compound, symmetry, method, result, measured
NaGeAsSe3, P21/m, HSE06, theoretical lowest direct bandgap 1.39 eV; theoretical E_g (with SOC) 1.20 eV, -
PaFeAsO5, #15, r2SCAN+U, theoretical lowest direct bandgap 2.17 eV; theoretical E_g (with SOC) 2.06 eV, -
LiTh2P3O12, #9, r2SCAN, theoretical lowest direct bandgap 5.35 eV; theoretical E_g (with SOC) 5.33 eV, -
PaAg2Na2Te4, #12, HSE06, theoretical lowest direct bandgap 1.15 eV, -
B20 OsSi, -, r2SCAN, theoretical lowest direct bandgap 0.67 eV, band gap = 0.34 eV (direct)
VMn2KCl8, #12, HSE06, theoretical lowest direct bandgap 2.72 eV, -
Mg2FeNbO6, R3, HSE06, theoretical lowest direct bandgap 4.11 eV, -
V2O5, #62, HSE06, theoretical lowest direct bandgap 4.27 eV; theoretical E_g (with SOC) 4.06 eV, "V2O5 (Pmmn): smallest direct gap = 2.3 eV (powder, diffuse reflectance); V2O5 (orthorhombic layered (Pmmn)): optical gap = 2.38 eV (optical reflectance)"
tetragonal BiOI, P4/nmm, HSE06, theoretical lowest direct bandgap 2.63 eV; theoretical E_g (with SOC) 1.89 eV; theoretical lowest direct energy gap with spin–orbit effects 1.96 eV, "smallest direct gap = 1.94 eV (298 K, optical absorption), band gap = 1.79 eV (matlockite (PbFCl) type)"
BeMgTe2, #33, HSE06, theoretical lowest direct bandgap 3.24 eV; ρ_calc 4.35 g/cc; energy relative to competing phases 38 meV/atom, -
UHg2Cs2Br6, #12, r2SCAN+rVV10, theoretical lowest direct bandgap 1.04 eV, -
PtSi3P2, P1, HSE06, theoretical lowest direct bandgap 1.70 eV, -
InLaS2, #160, HSE06, theoretical lowest direct bandgap 2.60 eV; theoretical E_g (with SOC) 1.93 eV, -
Bi2Se3, R-3m, HSE06+D3, theoretical lowest direct bandgap 0.58 eV; theoretical E_g (with SOC) 0.24 eV; ρ_calc 7.98 g/cc; energy relative to competing phases -63 meV/atom, "band gap = 0.27 eV (tetradymite, 298 K), band gap = 0.22 eV (rhombohedral tetradymite, 10 K, luminescence), density = 7.7 g/cm³ (293 K)"
CeLiNa2F8, #10, HSE06, theoretical lowest direct bandgap 4.33 eV, -
CoF3, #15, HSE06, theoretical lowest direct bandgap 4.13 eV, -